Computed values

crystal; space group; theory; compression modulus [GPa]; observed
orthorhombic thulium orthochromite; -; r2SCAN+U; 215; -
Cs2TeSe4; C2/m, monoclinic; r2SCAN+rVV10; 19; -
Gd2WO6; I-42m, tetragonal; CHGNet 0.3.0 (machine-learned potential); 109; -
Y3Zn; P4/mmm, tetragonal; r2SCAN; 45; -
CdTi2Mo; P4/mmm, tetragonal; PBEsol; 130; -
alpha-cesium chloride; Pm-3m, cubic; r2SCAN+D3; 20; bulk modulus = 18.2 GPa (CsCl type, 300 K, adiabatic)
AgZn2InTe4; I-42m, tetragonal; r2SCAN+rVV10; 48; -
Cr3NiAs4; P2/m, monoclinic; r2SCAN; 106; -
ordered In0.5Ga0.5VO4; C2/m, monoclinic; SevenNet-l3i5 (machine-learned potential); 81; -
Y2Rh5As2; P4/mmm, tetragonal; r2SCAN; 149; -
tin disulfide; P42/nmc, tetragonal; r2SCAN+rVV10; 30; SnS2 (P-3m1): bulk modulus = 27.9 GPa
MgPdCuSi; F-43m; r2SCAN; 129; -
Ba2In3Bi2; C2/m, monoclinic; r2SCAN+rVV10; 30; -
LaIrRh; Imma, orthorhombic; PET-OMat-S (machine-learned potential); 145; -
Ba2Ag4Sn3Bi; P-4m2, tetragonal; r2SCAN; 53; -
Mg(BF4)2; C2/m; r2SCAN+rVV10; 25; -
ZnIn2SnO6; R3, rhombohedral; r2SCAN; 166; -
ScZnGa4; Immm; r2SCAN; 80; -
VPdAu; C2/c, monoclinic; r2SCAN; 157; -
Ti4CoNiP2; Pm, monoclinic; r2SCAN; 175; -
chromium diboride; R-3m, rhombohedral; r2SCAN; 278; CrB2 (P6/mmm): bulk modulus = 230 GPa (powder, high-pressure X-ray diffraction)
TaMoC; P3m1, trigonal; r2SCAN; 275; -
Zr2Pt3CuSi4; P-4m2, tetragonal; r2SCAN; 186; -
Sr5Ag4Zn; P4/mmm, tetragonal; r2SCAN; 31; -